Computed values

Crystal	Symmetry	System	Theory	Remark	Result	lab value
KNi2Se2	I4/mmm	-	MS1	-	density of states within about 0.4 eV of the Fermi energy 1.041 states/eV per atom	-
CoNi5	C2/m	-	PET-OMat-S (machine-learned potential)	without LO-TO splitting	highest Γ-point phonon frequency 296 cm-1	-
Ba2OsN4	P21/m	-	r2SCAN	-	E_above_hull 28 meV atom⁻¹; atomization energy per atom 5.13 eV per atom; D_calc 6.20 g/cm³; heat of formation with spin-orbit effects included -0.651 eV per atom	-
Hf3SnO8	P2	oxygen self-interstitial	r2SCAN with HSE06 band edges	-	0–0 transition energy for hole capture starting from charge state -1 2.81 eV; relaxation energy E_rel (hole capture, initial charge -1) 1.95 eV; luminescence peak if a centre of charge -1 captures a hole radiatively 0.86 eV; free-to-bound emission linewidth at 300 K (hole capture in charge state -1) 0.79 eV	-
PtAu2(0001) surface	P-3m1	14.1 Å thin film	LDA	-	work function Φ 5.49 eV	-
La6RhSe5	C2/m	-	r2SCAN+rVV10	-	interband contribution to ε2 at 3 eV 6.3; interband contribution to ε2 at 5 eV 7.5	-
Ca2CoH5	I4mm	-	r2SCAN	-	cobalt 3d occupation number per atom 8.1; normalized first moment of the occupied Co 3d projected density of states about the VBM -1.91 eV; hydrogen 1s occupation number per atom 1.4; normalized first moment of the occupied H 1s projected density of states about the VBM -4.84 eV	-
manganese phosphorus trisulfide	C2/m	-	r2SCAN+D3	D3 may have made this false	spin magnetic moment of Mn 4.33 Bohr magnetons	ordered moment 4.43 μB (monoclinic layered, antiferromagnetic, for Mn, neutron powder diffraction)